DFT results

TiCo2In (Fm-3m) was studied in PBEsol+SOC, where its calculated electronic band gap equals 0.0 eV. Within HSE06, spinel manganese dioxide is found to have a largest absolute integrated magnetization in any Mn atomic sphere of 2.70 μB. Measurements on MnO2 (rutile, P42/mnm) find an ordered moment of 2.34 μB (for Mn, neutron scattering). kagome metal CsTi3Bi5 was studied in r²SCAN+rVV10, where its electric field gradient (EFG) Vzz at cesium nuclei equals 2.13 ×10²¹ V/m², its electric field gradient asymmetry η at the cesium nucleus equals 0.00, its Cs quadrupolar coupling constant CQ (absolute value) equals 0.176 MHz, its highest NQR transition frequency for Cs equals 0.038 MHz, its electric field gradient (EFG) Vzz at titanium nuclei equals -6.02 ×10²¹ V/m² and its electric field gradient asymmetry η at the titanium nucleus equals 0.32. Pd5PtZn6 (Immm) was studied in r2SCAN, where its volume-normalised absorption cross-section of a small spherical particle in water over 400–700 nm equals 27 μm²/μm³ and its volume-normalised absorption cross-section of a small spherical particle in water over 700–1350 nm equals 4.3 μm²/μm³. LiGaSb4 (F222) was studied in r²SCAN+rVV10 with independent particles and G0W0's gap, at long wavelengths, where its independent-particle birefringence Δn in the long-wavelength limit equals 0.755 and its static refractive index in the independent-particle approximation equals 4.35. Within SOGGA, the S_{N} defect in Ti3FeN (Cmcm) (substituted fraction x = 1/6) (remark: doubtful: it includes the strain energy of another functional's geometry) is found to have an energy of substitution of 1.9 eV. Am2Pd2Zn (Immm) was studied in r2SCAN, where its spectral extent of optical hyperbolicity equals 0.00 eV and its average interband dielectric loss factor ε″ over the 800–2500 nm band equals 33. LiAgAl2Se4 (I-42m) was studied in LDA, where its effective mass of electrons equals 0.18 mₑ.